DFT results

1. TiCoPt2 in P4/mmm: r2SCAN meta-GGA Vzz at the Ti nucleus -0.82 ×10²¹ V/m², η of the EFG at Ti 0.00, abs(CQ) for Ti 4.91 MHz, highest ν_NQR(Ti) 1.05 MHz, Vzz at the Co nucleus 1.83 ×10²¹ V/m², η of the EFG at Co 0.00
2. HfZrFe2 in Fm-3m: r2SCAN meta-GGA critical temperature for antiferromagnetic order 321 K, magnetic ordering temperature in the mean-field approximation 420 K, Weiss temperature 212 K, slowest magnon speed 41 km s⁻¹
3. PtCOCl2 in P42/m: HSE06 hybrid DFT computed band gap 2.82 eV
4. KNO3-IV: r2SCAN meta-GGA u_rms(O) along a at 298 K 0.226 angstrom, √⟨u_b²⟩ of O at 298 K 0.194 angstrom, 298 K rms displacement ⟨u_c²⟩^(1/2) of oxygen atoms 0.206 angstrom
5. Cu2CdIn2Se5 in Cm: r²SCAN+rVV10 volume per atom 25.0 Å^3/atom
6. In4SnSe4 in Pa-3: HSE06 hybrid DFT computed band gap 1.72 eV; vs measured: band gap 1.6 eV (powder, diffuse reflectance UV-visible spectroscopy)
7. Rb2AuF in R-3m: HSE06 hybrid DFT volume per atom 31.9 Å^3/atom
8. Ti5Sn3/AlN(000-1) stack: r²SCAN with HSE06 band edges (remark: this method failed its lab check) n-type Schottky barrier height 2.61 eV, p-type Schottky barrier height 3.00 eV